formula & symmetry & system & functional & surface IP (DD-RSH-CAM) [eV] & E$_{vac}$ − E$_{CBM}$ (DD-RSH-CAM) [eV] & measured \\
\hline
rutile SnO2 & P42/mnm & (110) surface & DD-RSH-CAM, as a correction to r2SCAN & 10.24 & 6.10 & SnO2 (P42/mnm): surface electron affinity = 4.3 eV; SnO2 (rutile, P42/mnm): surface ionisation energy = 8.5 eV \\